Calculated properties

Q: What does r²SCAN give for Y5Ge6 (Cmmm)?
A: The ratio of absorption cross-section to particle volume for a small sphere suspended in water at wavelengths of 400 to 700 nm is 14 μm²/μm³ and the ratio of absorption cross-section to particle volume for a small sphere suspended in water at wavelengths of 700 to 1350 nm is 5.8 μm²/μm³.

Q: What does PET-OMat-S (machine-learned potential) give for W3Mo3Si2 (R-3) (2/2 superlattice)?
A: The K0 is 263 GPa.

Q: What does r²SCAN give for cubic perovskite CsCaF3 (Pm-3m)?
A: The vibrational free energy at 50 K is 35 meV per atom, the vibrational free energy at 100 K is 31 meV per atom, the vibrational free energy at 200 K is 12 meV per atom, the vibrational free energy at 298 K is -17 meV per atom, the vibrational free energy at 600 K is -149 meV per atom and the vibrational free energy at 1000 K is -383 meV per atom.

Task: estimate the r²SCAN result for the (100) surface of NiPtSi2 (P21/m) (ending in half a plane of Si over Si and 2 Ni).
Answer: vacuum work function 4.79 eV

Q: What does BLYP give for CrV2NbN4 (C2/m) (remark: doubtful: it includes the strain energy of another functional's geometry)?
A: The E_form is -0.95 eV/atom.

Q: What does r²SCAN+rVV10 give for AlLaTe3 (C2/m)?
A: The average second-order on-site IFC of La atoms is 84 N/m, the average second-order on-site IFC of Al atoms is 128 N/m and the average second-order on-site IFC of Te atoms is 94 N/m.

Task: estimate the r²SCAN+rVV10 result for P3121 AlPO4(0001) deposited on P3121 GeO2(10-10), lattice match 2.
Answer: shortest distance across the interface 1.71 Å

Task: estimate the r²SCAN result for Al4NiGd (Cmcm).
Answer: single-crystal elastic constant C11 191 GPa, single-crystal elastic constant C12 43.0 GPa, single-crystal elastic constant C13 74.3 GPa, single-crystal elastic constant C22 193 GPa, single-crystal elastic constant C23 53.1 GPa and single-crystal elastic constant C33 153 GPa

Task: estimate the r²SCAN result for La2CuAl3 (Fmmm).
Answer: N(EF) 0.82 per eV per atom

Q: What does r²SCAN+rVV10 give for La4SnAs2 (I-42d)?
A: The principal EFG component Vzz at the As site is 7.41 ×10²¹ V/m², the EFG asymmetry parameter η at the As site is 0.12, the magnitude of e²qQ/h at the As site is 55.7 MHz and the frequency of the uppermost As NQR line is 27.9 MHz.

Task: estimate the HSE result for pyrite-type platinum diphosphide.
Answer: calculated Eg^dir 2.18 eV, ρ_calc 9.25 g/cm3 and energy relative to competing phases -372 meV per atom
As measured, it has a density of 9.01 g/cm³.

Task: estimate the HSE result for Li2SrMnCl8 (P-1).
Answer: largest sphere-integrated Mn moment magnitude 3.17 μ_B

Task: estimate the r²SCAN result for crystalline Nb3WC4 on amorphous HfO2 (remark: a learned potential made the glass).
Answer: vacuum work function of the electrode cleaved from the insulator 3.745 eV and unrelaxed W_sep 1.659 J/m²

Q: What does r²SCAN give for CrB-type LaGa (Cmcm)?
A: The La atomic magnetic moment μ(La) is 0.03 μ_B.

Q: What does r²SCAN give for IrFeCa (Imma)?
A: The modulus of rigidity is 50.9 GPa, the E is 134 GPa, the Poisson's ratio ν is 0.31, the ρ_calc is 9.19 g/cm3, the inverse volume compressibility is 118 GPa and the elastic anisotropy (universal index) is 0.30.

Q: What does r²SCAN give for HgZnSTe (P3m1)?
A: The calculated E_LUMO − E_HOMO is 0.000 eV.

Task: estimate the r²SCAN result for RuNiNb6 (Pm-3).
Answer: average Bader charge of Nb 0.50 e, average Bader charge of Ni -1.21 e and average Bader charge of Ru -1.79 e

Q: What does r²SCAN give for AgNi8Y3 (R3m)?
A: The average atomic basin volume of yttrium from Bader analysis is 14.0 Å^3, the average atomic basin volume of nickel from Bader analysis is 14.2 Å^3 and the average atomic basin volume of silver from Bader analysis is 18.0 Å^3.

Task: estimate the DFT-LDA result for CuSe (C2/m) (remark: doubtful: it relaxed to a cell whose proportions differ from the given one's by over 8%).
Answer: volume per atom 15.6 Å3/atom
As measured, CuSe (P63/mmc) has a volume of 19.31 Å³/atom (diffraction).

Q: What does DFT-LDA give for the (110) surface of CdZnS2 (Pmc21) (3.4 Å film)?
A: The surface electron affinity is 3.64 eV.

Task: estimate the r²SCAN result for RuSr3NaO6 (R-3c) (calculated at 600 K).
Answer: κL,a 2.5 W m⁻¹ K⁻¹, lattice thermal conductivity along the b axis 2.5 W m⁻¹ K⁻¹ and phonon thermal conductivity parallel to c 2.7 W m⁻¹ K⁻¹

Q: What does r²SCAN give for Ir2Mn (Pnma)?
A: The first-neighbor distance r(Ir–Ir) is 2.66 Å and the shortest Mn–Ir bond length is 2.66 Å.

Task: estimate the GGA-PBEsol result for Rh4NbSc (F-43m).
Answer: calculated band-gap energy 0.00 eV

Q: What does r²SCAN give for AuGa8 (I4/mmm)?
A: The Au 5d PDOS per atom integrated over occupied states is 9.5, the mean energy of the filled gold 5d states measured from the Fermi level is -5.12 eV, the Ga 4s PDOS per atom integrated over occupied states is 1.2, the mean energy of the filled gallium 4s states measured from the Fermi level is -5.22 eV, the Ga 4p PDOS per atom integrated over occupied states is 1.8 and the mean energy of the filled gallium 4p states measured from the Fermi level is -4.54 eV.

Q: What does r²SCAN give for ScAgSrSe3 (P21/m) (calculated at 300 K)?
A: The κL,a is 1.0 W m⁻¹ K⁻¹, the lattice thermal conductivity along the b axis is 1.6 W m⁻¹ K⁻¹ and the phonon thermal conductivity parallel to c is 0.93 W m⁻¹ K⁻¹.

Task: estimate the r²SCAN+rVV10 result for PaSrLi2Br8 (P-1).
Answer: Pa atomic magnetic moment μ(Pa) 0.97 μ_B

Task: estimate the r²SCAN result for Ru2LaGeP (I4mm) (remark: without LO-TO splitting).
Answer: highest-frequency Γ mode without LO–TO splitting 357 1/cm

Q: What does GGA-PBEsol give for InZnPt2Sr (I-4m2) (remark: without LO-TO splitting)?
A: The highest-frequency Γ mode without LO–TO splitting is 171 1/cm.

Task: estimate the r²SCAN result for Cd4HgO5 (C2/m) (+3.6% biaxial strain in the (001) plane, other dimensions held).
Answer: calculated band-gap energy 0.00 eV

Task: estimate the PET-OMat-S (machine-learned potential) result for InCu6Pt (P-6m2).
Answer: E_form -0.05 eV/atom

Q: What does GGA-PBEsol give for elpasolite Cs2NaYBr6 (Fm-3m) (+1.6% biaxial strain in the (001) plane, other dimensions held)?
A: The calculated band-gap energy is 4.17 eV.

Task: estimate the HSE06+D3(BJ) result for a neutral P-on-Zr antisite (site 3 of 3) in Zr5P2Se4 (C2/m) (33-atom cell, from the pure elements) (remark: doubtful: it includes the strain energy of another functional's geometry).
Answer: formation energy 4.18 eV